Computed values

[HSE06] MnNiO3 in Ibca: calculated band gap E_g = 1.84 eV; vs measured: MnNiO3 (rhombohedral, R-3): band gap 2.2 eV (nanostructure, UV-visible absorption)
[HSE06] B0.969Ga0.031P in F-43m, random alloy: calculated band gap E_g = 1.92 eV
[G0W0 with spin-orbit coupling] Ba2GeTe2Se2 in P2_1/m: calculated band gap E_g = 1.96 eV
[HSE06+D3(BJ)] Pt2V2Se7Te in P3m1, moments aligned ferromagnetically: calculated band gap E_g = 0.00 eV
[HSE06] ZrHfN2 in R-3m: calculated band gap E_g = 0.00 eV
[r²SCAN] CaTeF6 in Fm-3m: calculated band gap E_g = 4.87 eV
[HSE06] AlKCs2As2 in Ibam: calculated band gap E_g = 1.57 eV
[HSE06] Pt3Fr2S4 in Fmmm: calculated band gap E_g = 2.62 eV
[HSE06] Li2SrCu2N2 in I41/amd: calculated band gap E_g = 0.92 eV
[HSE06] CdMg5O6 in Amm2, lattice parameters set to Mg5ZnO6 values: calculated band gap E_g = 3.10 eV
[DD-RSH-CAM with spin-orbit coupling] BaSO3 in R3m: calculated band gap E_g = 6.85 eV
[HSEsol] CaLa2Co2 in P2/m: calculated band gap E_g = 0.00 eV